## ZnGeP2S6 (space group R3)
r²SCAN with independent particles and HSE06's gap, at 589 nm results
birefringence at 589 nm (if below the direct band gap): 0.491
index of refraction at λ = 589 nm (if hν is below the direct bandgap): 2.80

## fluorite-type PtGa₂ (space group Fm3̄m), +2% biaxial strain parallel to (110)
DFT (r2SCAN) results
λ_ep: 0.707
electronic MFP λ_e (T = 300 K): 7.718 nm

## KCaF3 (space group I4/mcm), temperature: 300
PET-OMAD, anharmonic (SCPH), at 300 K (on a structure that the potential relaxed and DFT didn't) results
volume at 300 K from SCPH with a machine-learned potential: 16.93 A^3/atom

## rhombohedral LiYS₂ (space group R3̄m)
hybrid DFT (HSE06) results
volume: 20.2 A^3/atom

## ICl3 (space group P-1)
r²SCAN+D4 results
remark: without LO-TO splitting
ω_max(Γ): 331 cm⁻¹

## tetragonal TlHg₂AuO₄ (space group I4/m)
rev-vdW-DF2 results
theoretical density: 9.71 g/cm³
E_hull (compound itself excluded from the hull): 119 meV/atom

## tetragonal Ta₃W₅ReRu (space group P4mm), wavelength: 633, thickness: 10
PBE, for the best-conducting or the mean polarisation results
lowest plasmon energy (best-conducting or mean polarization): 15.03 eV

## rock-salt barium sulfide
HSE06@PBE results
theoretical bandgap: 3.01 eV
lab value: band gap 3.81 eV (NaCl type, single crystal, 2 K, indirect, X conduction band to Gamma valence band)

## trigonal cesium hexafluorohafnate (space group P3̄m1)
hybrid DFT (HSE06) results
theoretical bandgap: 9.68 eV

## trigonal La₂Ni₅H₈ (space group P31m)
DFT (r2SCAN) results
magnetic moment: 0.00 μB per atom

## cubic VZn₃ (space group Pm3̄m), pressurized to 8 GPa
PET-OMAD-S (machine-learned potential) results
Voigt–Reuss–Hill shear modulus: 80.42 GPa
isotropic Young's modulus in the Voigt–Reuss–Hill (VRH) scheme: 208.4 GPa
elastic stiffness coefficient c11: 243.3 GPa
elastic stiffness coefficient c12: 133.8 GPa
elastic stiffness coefficient c44: 104.1 GPa
Poisson's ratio (Voigt–Reuss–Hill average): 0.296

## tetragonal zinc indium selenide (space group I4̄)
DFT (r2SCAN) results
volume: 27.5 A^3/atom
lab value: volume 26.60 Å³/atom (diffraction)